First-principles data

## rhombohedral Al2PAs in #160
PET-OMAD-S (machine-learned potential) results
softest optical mode frequency at q = 0 (negative if unstable): 56.63 1/cm
average linear thermal expansion coefficient at room temperature: 3.969 ppm/°C
mean Gruneisen parameter ⟨γ⟩ (300 K): 0.543
molar heat capacity at constant pressure and 300 K: 86.08 J/(mol K)
S at 298.15 K: 98.68 J/(mol K)

## B1 CdO, 2 GPa
DFT-PBEsol results
average linear thermal expansion coefficient at room temperature: 11.38 ppm/°C
mean Gruneisen parameter ⟨γ⟩ (300 K): 1.857
molar heat capacity at constant pressure and 300 K: 45.32 J/(mol K)
S at 298.15 K: 56.18 J/(mol K)
experiment: CdO (Fm-3m) at ambient pressure: linear thermal expansion coefficient 14.33 10⁻⁶/K (305 to 1005 K), standard entropy 54.81 J/(mol K) (298 K); CdO (rock-salt, Fm-3m) at ambient pressure: heat capacity 43.6 J/(mol K) (298 K)

## Al2NP in R-3m
PET-OMAD-S (machine-learned potential) results
S at 298.15 K: 77.12 J/(mol K)

## tetragonal LiCd4P3 in #119, temperature: 300
PET-OMAD, anharmonic (SCPH), at 300 K (on a structure that the potential relaxed and DFT didn't) results
SCPH atomic volume at room temperature using a machine learning interatomic potential: 22.37 Å3/atom
SCPH vibrational entropy S_vib at room temperature (MLIP): 306.4 J/(mol K)

## Pd4Be3Al in P4/mmm, element: Be
a learned potential, harmonic, at constant volume, on a structure that the potential relaxed and DFT didn't results
harmonic vibrational heat capacity at T = 298 K using a machine-learning force field (MLFF): 173.6 J/(mol K)

## marcasite FeS2 in Pnnm
DFT-PBEsol results
average linear thermal expansion coefficient at room temperature: 7.160 ppm/°C
mean Gruneisen parameter ⟨γ⟩ (300 K): 1.452
molar heat capacity at constant pressure and 300 K: 60.90 J/(mol K)
S at 298.15 K: 50.37 J/(mol K)
experiment: heat capacity 62 J/(mol K) (marcasite), standard entropy 53.9 J/(mol K) (marcasite, 298 K); FeS2 (Pa-3): linear thermal expansion coefficient 8.3 10⁻⁶/K (283 to 338 K, precision X-ray powder diffraction), Grüneisen parameter 1.5 (at normal volume (V/V0 = 1))

## tetragonal LiPdH in #123
PBEsol, quasi-harmonic to first order, at constant pressure, with the electrons' part, if any results
isobaric heat capacity Cp at room temperature (PBEsol): 57.0 J/(mol K)

## rock-salt NaCl in Fm-3m
DFT-PBE results
average linear thermal expansion coefficient at room temperature: 40.94 ppm/°C
mean Gruneisen parameter ⟨γ⟩ (300 K): 1.699
molar heat capacity at constant pressure and 300 K: 51.02 J/(mol K)
S at 298.15 K: 74.02 J/(mol K)
experiment: linear thermal expansion coefficient 40.5 10⁻⁶/K (rock salt, 298 K), Grüneisen parameter 1.63 (298 K, thermal expansion), heat capacity 12 cal/(mol K) (298 K), standard entropy 72.13 J/(mol K) (298.15 K)